Calculated properties

formula  space group  case  method  remark  result  lab value
CaAgZn2Al2  No. 164  -  r2SCAN  -  shear modulus 35.0 GPa; Young's modulus 88.7 GPa; Poisson ratio 0.27; density 4.82 g/cm³; hydrostatic bulk modulus 60.0 GPa; universal anisotropy index 0.82  -
CaNiAlSi2  No. 119  -  r2SCAN  -  shear modulus 66.0 GPa; Young's modulus 163 GPa; Poisson ratio 0.23; density 3.68 g/cm³; hydrostatic bulk modulus 101 GPa; universal anisotropy index 0.15  -
La2TeSO2  No. 12  4/4 SL  r2SCAN  -  volume 21.6 Å³/atom  -
La2RuIn  No. 63  -  r2SCAN  -  wavelength (dip in reflectance) 390 nm; reflectance (dip in reflectance) 48 %  -
Fr5HF4  No. 87  -  r2SCAN  doubtful  hole mass (harmonic mean over directions) 1.435 m_e  -
Rb2HgSnTe4  No. 121  -  r2SCAN+SOC  The undoped crystal's own electrons and holes change the coefficient by 10 μV/K or more up to 10¹⁸ per cm³ at 600 K and up to 10¹⁹ at 900 K, and the second set's often at heavier doping and lower temperature too. Those values, of which some even have their sign reversed, hang on the gap, and on giving electrons and holes the same relaxation time. r2SCAN usually makes a gap too narrow. HSE06 gives these bands a gap of 1.00 eV  undoped Seebeck coefficient with scattering by density of states (300 K) -970 μV/K; undoped Seebeck coefficient with scattering by density of states (600 K) -535 μV/K; undoped Seebeck coefficient with scattering by density of states (900 K) -368 μV/K  -
Ca6AuGa5  No. 65  -  r2SCAN  -  reflectance (450 nm) 53 %; reflectance (550 nm) 65 %; reflectance (633 nm) 68 %; reflectance (650 nm) 69 %  -
TiVGeC  No. 186  -  r2SCAN  -  site moments (V) 0.39 μB; site moments (C) -0.03 μB  -
Ti2PtAuAl2  No. 187  -  r2SCAN  -  resistivity times mean free path along worst axis 20.5 ×10⁻¹⁶ Ω m²; spin polarisation of current -34 %  -
SrZr4N6  Cmcm  -  r2SCAN  -  field gradient Vzz (Sr) -5.41 ×10²¹ V/m²; field gradient's asymmetry (Sr) 0.91; quadrupole coupling size (Sr) 39.9 MHz; highest NQR line (Sr) 6.18 MHz  -
Zr6RhN  P-1  -  r2SCAN  -  absorption of a small sphere in water (400 to 700 nm) 14 μm²/μm³; absorption of a small sphere in water (700 to 1350 nm) 4.6 μm²/μm³  -
NaIr2P2  No. 139  -  r2SCAN  -  nearest neighbours (Ir–P) 2.34 Å; nearest neighbours (Na–P) 3.25 Å  -
monoclinic HfO2  No. 14  sulfur–vacancy complex (S_O–V_Hf)  PBE0  the host may rearrange around S_O–v_Hf(+4); S_O–v_Hf(0) can rearrange into a lower defect; S_O–v_Hf can rearrange into a lower defect  transition level above valence band (+4/0) 2.51 eV  -
Sr3La2PuTe6  No. 12  -  r2SCAN+rVV10  -  formation energy -1.84 eV/atom  -
amorphous Si60Al40 oxynitride with 5% N  -  -  r2SCAN  a learned potential made the glass  static dielectric constant 5.53  -
skippenite (Bi2Se2Te)  -  -  HSE06+D3(BJ)  -  calculated smallest direct gap 1.062 eV; energy relative to the Pm structure 9.25 meV/atom  Bi2Se2Te (alloy, R-3m): band gap = 0.25 eV (ARPES at 10-80 K)
(110) Gd2Ti2O7 surface  No. 36  top layer O, then Ti, from the bulk band edges  r2SCAN  -  surface electron affinity 3.11 eV  -
chalcopyrite AgGaSe2  I-42d  -  r2SCAN+rVV10  -  hole mass (in the ab plane) 0.84 m_e; hole mass (along c) 0.32 m_e  -
monoclinic Cu2SiS3  No. 9  -  r2SCAN  -  gap slope with pressure 17.8 meV/GPa; calculated gap slope with log volume -1.55 eV; calculated least direct gap slope with log volume -3.82 eV; hydrostatic bulk modulus 86.9 GPa  -
Ta2NbRu  Fm-3m  -  r2SCAN+SOC  -  formation energy -0.30 eV/atom  -
ZrRhPdIn  No. 216  -  r2SCAN  -  states at the Fermi level per eV per atom of its element (Zr 4d) 0.71; states at the Fermi level per eV per atom of its element (Rh 4d) 0.77; states at the Fermi level per eV per atom of its element (Pd 4d) 0.36; states at the Fermi level per eV per atom of its element (In 5s) 0.040; states at the Fermi level per eV per atom of its element (In 5p) 0.50  -
Rb2Cr3As3  No. 38  -  r2SCAN  -  mean Bader basin volume (Rb) 30.7 Å³; mean Bader basin volume (Cr) 12.8 Å³; mean Bader basin volume (As) 35.0 Å³  -
CaAgSb  No. 62  free carriers (electrons)  r2SCAN+SOC  The undoped crystal's own electrons and holes change the coefficient by 10 μV/K or more up to 10¹⁹ per cm³ at 300 K, up to 10¹⁹ at 600 K and up to 10²⁰ at 900 K, and the second set's often at heavier doping and lower temperature too. Those values, of which some even have their sign reversed, hang on the gap, and on giving electrons and holes the same relaxation time. r2SCAN usually makes a gap too narrow. HSE06 gives these bands a gap of 0.33 eV  Seebeck coefficient at 300 K (doping 1e+19 per cm³) -284 μV/K; Seebeck coefficient at 300 K (doping 1e+20 per cm³) -128 μV/K; Seebeck coefficient at 300 K (doping 1e+21 per cm³) -39 μV/K  -
CoGaSn  No. 12  -  r2SCAN  -  quadrupole coupling size (Ga) 19.7 MHz; highest NQR line (Ga) 10.3 MHz; field gradient Vzz (Sn) -14.9 ×10²¹ V/m²; field gradient's asymmetry (Sn) 0.52  -